r²SCAN predicts that dihafnium sulfide (Hf2S) (P63/mmc) has a formation energy from the elements of -1.19 eV atom⁻¹.
MACE-MPA-0 (machine-learned potential) gives YNiAs (P63/mmc) (remark: without LO-TO splitting) a highest optical phonon frequency at Γ of 259 cm-1.
r²SCAN+rVV10 with HSE06 band edges gives Li on Zn's site in CdZnTe2 (Cm) (site 2a at 0.49 0 0.49, in the growth that favours it most) an E_form at the VBM (q = 0) of 0.71 eV and an E_form at the VBM (q = -1) of 0.77 eV.
r²SCAN predicts that SmIn2Bi (P4/mmm) has a formation energy from the elements of -0.52 eV atom⁻¹.
r²SCAN+rVV10 predicts that Ba5BiAs2 (I4/mcm) has a density of states at the Fermi level with spin-orbit coupling of 0.05 per eV per atom.
DFT-LDA gives vulcanite (copper(II) telluride) a net magnetic moment μ of 0.00 μB per atom.
r²SCAN+rVV10 predicts that K2US3 (C2/m) has a sulfur 3p band centre (filled states only, Fermi level at zero) of -2.95 eV.
r²SCAN+rVV10 predicts that La4PSe3 (Cmmm) has a B_0 of 75 GPa.
optB86b-vdW gives K2Sb2STe2Se (P1) (remark: doubtful: it includes the strain energy of another functional's geometry) a formation energy from the elements of -0.61 eV atom⁻¹.
r²SCAN with HSE06 band edges gives magnesium at the dysprosium position in Dy2OS2 (P21/c) (atomic position 4e: 0.08, 0.14, 0.32) (remark: further charges may be stable) an unpaired electron count excluding 4f shells at charge 0 of 1 and an unpaired electron count excluding 4f shells at charge -1 of 0.00.
r²SCAN gives the (1-23) surface of Ge3Si13 (P1) (ending in Ge2Si6 over GeSi7, from the bulk band edges) a surface IP of 5.04 eV.
r²SCAN predicts that Sr2AgGa2 (C2/m) has an interband ε_2 at 0.5 eV of 56, an interband ε_2 at 0.75 eV of 41, an interband ε_2 at 1 eV of 29, an interband ε_2 at 1.25 eV of 20, an interband ε_2 at 1.5 eV of 21 and an interband ε_2 at 2 eV of 14.
r²SCAN gives Hf2ZrGeO8 (I-42m) an rms atomic displacement of hafnium per Cartesian direction at 298 K of 0.067 Å, an rms atomic displacement of zirconium per Cartesian direction at 298 K of 0.063 Å, an rms atomic displacement of germanium per Cartesian direction at 298 K of 0.063 Å and an rms atomic displacement of oxygen per Cartesian direction at 298 K of 0.081 Å.
r²SCAN predicts that the (100) surface of gahnite (zinc aluminate) has a surface formation energy of 1.71 J m-2.
r²SCAN+rVV10 with HSE06 band edges gives interstitial Li in PdSe2O5 (C2/c) (remark: further charges may be stable) a number of unpaired spins in charge state +1 of 0.00 and a number of unpaired spins in charge state 0 of 1.
r²SCAN predicts that HfTiMn (Imma) has a total magnon bandwidth W_mag of 189 meV.
r²SCAN+SOC gives FeB-type HfSi (Pnma) (remark: The undoped crystal's own electrons and holes change the coefficient by 10 μV/K or more up to 10²¹ per cm³ at 300 K, up to 10²¹ at 600 K and up to 10²¹ at 900 K, and the second set's often at heavier doping and lower temperature too. Those values, of which some even have their sign reversed, hang on the overlap, and on giving electrons and holes the same relaxation time. HSE06 gives these bands no gap) an undoped electrical conductivity over relaxation time along the a axis at 300 K of 120 ×10¹⁸ per Ω m s, an undoped electrical conductivity over relaxation time along the a axis at 600 K of 120 ×10¹⁸ per Ω m s, an undoped electrical conductivity over relaxation time along the a axis at 900 K of 130 ×10¹⁸ per Ω m s, an undoped electrical conductivity over relaxation time along the b axis at 300 K of 130 ×10¹⁸ per Ω m s, an undoped electrical conductivity over relaxation time along the b axis at 600 K of 140 ×10¹⁸ per Ω m s and an undoped electrical conductivity over relaxation time along the b axis at 900 K of 150 ×10¹⁸ per Ω m s.
r²SCAN+rVV10 predicts that BaHfSe2S (P4/mmm) has a G-modulus of 41.6 GPa, a Young modulus of 105 GPa, a Poisson ratio (ν) of 0.26, a D_calc of 6.23 g/cm^3, a hydrostatic bulk modulus of 73.9 GPa and a universal elastic anisotropy (A_U) of 0.39.
r²SCAN+U predicts that NiUO4 (Imma) (at 600 K) has a phonon frequency at which cumulative κ_lat reaches 50% of the total of 72 cm-1 and a phonon frequency at which cumulative κ_lat reaches 90% of the total of 416 cm-1.
r²SCAN+SOC gives Ca4BiSbS (I4mm) (remark: The undoped crystal's own electrons and holes change the coefficient by 10 μV/K or more up to 10¹⁸ per cm³ at 900 K, and the second set's often at heavier doping and lower temperature too. Those values hang on the gap, and on giving electrons and holes the same relaxation time. r2SCAN usually makes a gap too narrow) an intrinsic Seebeck coefficient along the a axis at 600 K of -180 μV/K, an intrinsic Seebeck coefficient along the a axis at 900 K of -96 μV/K, a S_c (undoped, 600 K) of 615 μV/K and a S_c (undoped, 900 K) of 452 μV/K.
r²SCAN predicts that RbV5S8 (Cm) has a Rb a-axis RMS displacement at 298 K of 0.134 Å, a square root of the b-axis mean-square displacement of Rb at 298 K of 0.109 Å, an rms vibrational amplitude of rubidium in the c direction at 298 K of 0.129 Å, a V a-axis RMS displacement at 298 K of 0.084 Å, a square root of the b-axis mean-square displacement of V at 298 K of 0.080 Å and an rms vibrational amplitude of vanadium in the c direction at 298 K of 0.083 Å.
r²SCAN predicts that Ag4Zn5Ga2 (P2/m) has a bare conduction-electron plasma energy E_p of 6.17 eV, a smallest principal value of unscreened ħω_p of 6.04 eV, a position of the lowest plasmon resonance of 11.55 eV, a plasmonic quality factor −ε_1/ε_2 at 633 nm of 0.92, a solar absorptance of an opaque sample of 22 % and a T_lum (film thickness 10 nm) of 16 %.
r²SCAN predicts that Sc5SeS5 (C2/m) has a plasma frequency of 3.89 eV, a r.m.s. Fermi speed of 5.52 ×10⁵ m/s, a resistivity–mean free path product (ρλ) of 18.8 ×10⁻¹⁶ Ω m², a minimum plasma frequency of 3.07 eV, a highest plasma frequency ω_p in any direction of 4.48 eV and an electrical resistivity times electron mean free path (ρ·λ) for transport along the best axis of 15.4 ×10⁻¹⁶ Ω m².
r²SCAN predicts that La4Zn3Sn (R-3m) has a lanthanum 5d density of states at the Fermi energy per eV per lanthanum atom of 1.53, a lanthanum 4f density of states at the Fermi energy per eV per lanthanum atom of 0.14, a zinc 3d density of states at the Fermi energy per eV per zinc atom of 0.017, a tin 5s density of states at the Fermi energy per eV per tin atom of 0.038 and a tin 5p density of states at the Fermi energy per eV per tin atom of 0.35.
LDA (VWN) gives NbTa2Mo3 (Cmm2) an electronic DOS in a window of about ±0.2 eV centered on the Fermi energy of 0.725 states/eV per atom.
r²SCAN+U predicts that LiMgCoF6 (P42nm) has a closest Co–F contact distance of 1.88 Å, a closest Mg–F contact distance of 1.96 Å and a closest Li–F contact distance of 1.98 Å.
r²SCAN predicts that YRu2SiP (I4mm) has a min. optical phonon freq. at Γ (imag. as negative) of 141.1 cm-1.
HSE gives NiFeNbO4F2 (Pm) a maximum absolute local magnetic moment on Fe (atomic-sphere integration) of 3.97 μB and a maximum absolute local magnetic moment on Ni (atomic-sphere integration) of 1.76 μB.
r²SCAN+U gives Gd2CuTiO6 (Pmc21) a frequency of the lowest Γ-point optical mode of 57 cm-1.
GGA-PBEsol gives defect chalcopyrite mercury gallium selenide (I-4) (uniaxial strain ∥ [001]: +1%) a computed energy band gap of 0.93 eV. Measurements on unstrained HgGa2Se4 (I-4) find a band gap of 1.95 eV.
r²SCAN+U gives Ag2NiSnF8 (P2/m) a m_e* at 5° from [101] of 0.51 m_0, a m_e*[010] of 0.55 m_0 and a m_e* at 11° from [10−1] of 0.65 m_0.
HSE predicts that interstitial Cu in amorphous Y2O3 (remark: this method missed its lab check; a learned potential made the glass; only 2 of 5 sites gave a value) has a SD of vertical charge transition level from E_VBM across defect sites (q: +2 → +3) of 0.06 eV.